Computed values

With r²SCAN+rVV10, we obtain for Sr$_{3}$Cu$_{2}$Sb$_{4}$ (C2/m, #12) an imaginary part of the dielectric constant due to interband transitions at 3 eV of 12 and an imaginary part of the dielectric constant due to interband transitions at 5 eV of 6.7.
Calculations on C14 GdRu$_{2}$ with MACE-MPA-0 (a learned potential that was trained on PBE), at its own relaxed structure and not DFT's yield an enthalpy of formation of -0.27 eV/atom. In the lab, GdRu2 (P63/mmc) shows a formation enthalpy of -65.1 kJ/mol (powder, direct synthesis calorimetry).
Calculations on La2B5 (P21/c) with r2SCAN yield a (ρλ)_max (worst transport axis) of 41.1 ×10⁻¹⁶ Ω m² and a spin polarization P of the electric current of 11 %.
Calculations on InGa3As4 (R3m) with HSE06 yield a V/N of 24.3 Å³/atom.
With r2SCAN, we obtain for BaV$_{2}$SiO$_{8}$ (P-3, #147) a number of 5p electrons per barium atom in filled states of 5.9, a centre of gravity of the occupied Ba 5p states with respect to the top of the valence band of -10.23 eV, a number of 3d electrons per vanadium atom in filled states of 3.0, a centre of gravity of the occupied V 3d states with respect to the top of the valence band of -3.16 eV, a number of 3p electrons per silicon atom in filled states of 0.8 and a centre of gravity of the occupied Si 3p states with respect to the top of the valence band of -5.14 eV.
Calculations on a (21-31) slab of Ni$_{3}$Mn$_{3}$V$_{4}$O$_{16}$ (R32, #155) with r²SCAN+U yield a surface energy γ of 1.04 J/m².
With HSE06 + SOC, we obtain for holes in AgCuO2 (C2/m) a Seebeck coefficient at 900 K and a carrier concentration of 1e+18 cm⁻³ of -26 μV/K, a Seebeck coefficient at 900 K and a carrier concentration of 1e+19 cm⁻³ of 357 μV/K, a Seebeck coefficient at 900 K and a carrier concentration of 1e+20 cm⁻³ of 410 μV/K and a Seebeck coefficient at 900 K and a carrier concentration of 1e+21 cm⁻³ of 219 μV/K.
With r²SCAN+rVV10, we obtain for Ba$_{3}$Sb$_{4}$O (P2$_{1}$/c, #14) a ratio of bulk modulus to shear modulus of 2.19, a longitudinal wave velocity of 2.92 km/s, a shear sound velocity of 1.56 km/s, an average speed of sound of 1.74 km/s, a θ$_{Debye}$ of 160 K and a minimum lattice thermal conductivity κ$_{min}$ of 0.32 W/mK.